Simulation summary

r²SCAN predicts that YPt2Cu3 [Imm2] has an elastic constant (C11) of 237 GPa, an elastic constant (C12) of 99.8 GPa, an elastic constant (C13) of 138 GPa, an elastic constant (C22) of 256 GPa, an elastic constant (C23) of 88.5 GPa and an elastic constant (C33) of 170 GPa.
r²SCAN gives V₄CuGa₃ [P4̄m2, tetragonal] an energy above competing phases of 34 meV/atom and a states at Fermi level of 0.40 per eV per atom.
r²SCAN predicts that the (101̄0) face of Ti₂ZnC [P6₃/mmc, hexagonal] (Zn (out of Ti₂Zn) termination above 2 Ti (out of Ti₂Zn) and 2 C) has a surface energy of 1.67 J/m2.
GGA-PBEsol gives Ti₄CN₃ [P2/c, monoclinic] a plasma energy of 5.5 eV, a root mean square Fermi speed of 0.55 ×10⁶ m/s, a coupling weighted logarithmic mean phonon energy of 41 meV, a coupling weighted root mean square phonon energy of 49 meV, a lambda times mean square phonon energy of 1200 meV² and a phonon energy below which half of lambda lies of 39 meV.
r2SCAN+rVV10 predicts that CsCl-type RhIn [Pm3̄m, cubic] has a volume of 16.4 Å³/atom. In the lab, it shows a volume of 16.32 Å³/atom (diffraction).
r2SCAN+rVV10 with HSE06 band edges gives the point defect Se_As in Sr₃SnAs₄ [Pnma, orthorhombic] (Wyckoff position 4c at (0.18, 0.25, 0.79), growth conditions giving the defect its lowest formation energy) (remark: further charges may be stable) a formation energy with Fermi level in mid gap of 0.94 eV.
r²SCAN gives RbVOF4 [P21/c] a theoretical band gap of 3.82 eV.
r²SCAN gives Ca₂Zn₃Ga [Cm, monoclinic] a colour CIELAB (L*) of 85, a colour CIELAB (a*) of -3, a colour CIELAB (b*) of 5 and a colour CIELAB (C*) of 6.
r²SCAN gives Cs2TlVSe4 [I-42m] (-0.75% uniaxial strain along [110]) a lowest optical phonon at the zone centre (negative if imaginary) of 30.11 cm⁻¹.
AMSET without the carriers' screening of phonons (r2SCAN's bands fitted to HSE06's, with spin-orbit coupling) predicts that CdZnSbAs [P2₁2₁2₁, orthorhombic] (temperature: 600, bands: hse06, carriers: holes, doping: 19) has a mobility of holes at 600 K by AMSET of 155 cm²/(V s), a mobility of holes at 600 K by AMSET along the second-best axis of 178 cm²/(V s), a share of polar phonons in the pure crystal's scattering of holes at 600 K of 98 %, a mobility with 10¹⁹ holes per cm³ at 600 K by AMSET of 126 cm²/(V s) and a conductivity with 10¹⁹ holes per cm³ at 600 K by AMSET of 202 S/cm.
r2SCAN+rVV10 predicts that Ba₂GeTe₂S₂ [P2₁/m, monoclinic] has an electron density of states mass of 0.72 m_e, an effective density of conduction states at 300 K of 1.5e+19 per cm³, a distance to the next conduction band of 0.37 eV, a hole mass of 0.63 m_e, a hole density of states mass of 0.74 m_e and an effective density of valence states at 300 K of 1.6e+19 per cm³.
GGA-PBEsol predicts that the (110) face of V₅WRu₄ [P4/mmm, tetragonal] (d_slab = 6.3 Å) has a work function of 4.81 eV.
r2SCAN+rVV10 gives Y₅Te₃ [P6₃/mcm, hexagonal] an interband ε2 (3 eV) of 6.9 and an interband ε2 (5 eV) of 8.8.
r2SCAN+rVV10 predicts that AgCu2TaSe4 [P-42m] (at 600 K) has a frequency below which heat is carried in 100 nm grains (50%) of 31 cm-1 and a frequency below which heat is carried in 100 nm grains (90%) of 58 cm-1.
r2SCAN+SOC gives mobile electrons in Ni₃Ga₇ [Im3̄m, cubic] (remark: The undoped crystal's own electrons and holes change the coefficient by 10 μV/K or more up to 10²¹ per cm³ at 300 K, up to 10²¹ at 600 K and up to 10²¹ at 900 K, and the second set's often at heavier doping and lower temperature too. Those values hang on the overlap, and on giving electrons and holes the same relaxation time. HSE06 gives these bands no gap) a Seebeck coefficient at 300 K (doping 1e+18 per cm³) of -4 μV/K, a Seebeck coefficient at 300 K (doping 1e+19 per cm³) of -4 μV/K, a Seebeck coefficient at 300 K (doping 1e+20 per cm³) of -4 μV/K and a Seebeck coefficient at 300 K (doping 1e+21 per cm³) of -2 μV/K.
r²SCAN predicts that Hf₂GaSb₃ [P4̄m2, tetragonal] has a band centre from the Fermi level (filled shells, Sb 5s) of -9.47 eV, an electrons per atom (filled shells, Sb 5p) of 3.4 and a band centre from the Fermi level (filled shells, Sb 5p) of -3.02 eV.
r²SCAN gives Ta₄Nb₄W [I4/mmm, tetragonal] a quadrupole coupling size (Nb) of 7.41 MHz, a highest NQR line (Nb) of 1.22 MHz, a field gradient Vzz (W) of -1.68 ×10²¹ V/m² and a field gradient's asymmetry (W) of 0.00.
r2SCAN+rVV10 predicts that La₂YSb₃ [P3̄m1, trigonal] has a formation energy of -1.48 eV/atom.
r²SCAN gives Ba₂AlTeO₆ [R3̄m, rhombohedral] a r2SCAN gap without the coupling of 2.76 eV.
r²SCAN gives Ba₁₆GaAl₃₁O₆₄ [P1, triclinic] a volume of 14.9 Å³/atom.
HSE gives TaNb₅S₆ [P3̄1m, trigonal] a density of states within about 0.4 eV of the Fermi level of 0.492 states/eV per atom.
r2SCAN with spin-orbit coupling in second variation predicts that TiMn₃Ir₄ [Cmmm, orthorhombic] has an orbital moment of the most magnetic atom in r2SCAN of 0.048 μB.
r²SCAN gives YGaAl₄ [Immm, orthorhombic] a permittivity at 633 nm (ε1) of -17 and a permittivity at 633 nm (ε2) of 34.
HSE gives Mg2VNi3Sb3 [Cc] a theoretical least direct gap of 0.58 eV, a theoretical band gap with spin-orbit coupling of 0.58 eV and a theoretical least direct gap with spin-orbit coupling of 0.58 eV.
MACE-MPA-0 (machine-learned potential) predicts that AlPSe₄ [I4̄, tetragonal] has a lowest optical phonon at the zone centre (negative if imaginary) of 50.04 cm⁻¹.
r²SCAN predicts that Li₂B₄O₇ [I4₁cd, tetragonal] has a highest phonon frequency of 1506 cm-1, a mean phonon frequency of 647 cm-1, a Debye temperature of the mean phonon frequency of 1240 K, a widest phonon gap of 94 cm-1, a zero point energy of 120.2 meV/atom and an isochoric specific heat at 298 K of 1.01 J/(g K).
r²SCAN gives Mg₃Cu₇Zn₂ [R3̄m, rhombohedral] a shear modulus of 33.5 GPa, a Young's modulus of 90.7 GPa, a Poisson ratio of 0.36, a density of 6.34 g/cm³, a hydrostatic bulk modulus of 105 GPa and a universal anisotropy index of 0.33.
r²SCAN predicts that Ti₅Sn₄ [P6₃/mcm, hexagonal] has a volume of 19.0 Å³/atom.
r2SCAN with HSE06 band edges predicts that the point defect V_O in beta-SnB₄O₇ (4b site (0.14, 0.73, 0.77), under growth conditions most favorable to the defect) (remark: further charges may be stable) has a formation energy with Fermi level in mid gap of 3.08 eV.
GGA-PBEsol predicts that the point defect V_P⁰ (site 3 of 4) in Al₇P₄As₂Sb [R3m, rhombohedral] (vs. pure elements, 56 atoms/cell) has a formation energy of 3.59 eV.
PET-OMat-S (machine-learned potential) predicts that PbSi₄C [Imm2, orthorhombic] (under uniaxial strain of -3.6% in the [010] direction, other dimensions fixed) has an energy relative to the unstrained cell of 11.71 meV/atom and a uniaxial stress, positive in tension of -5.498 GPa.
r²SCAN predicts that LiZnAsO₄·H₂O [Pna2₁, orthorhombic] has an elastic constant (C44) of 28.3 GPa, an elastic constant (C55) of 17.1 GPa and an elastic constant (C66) of 20.7 GPa.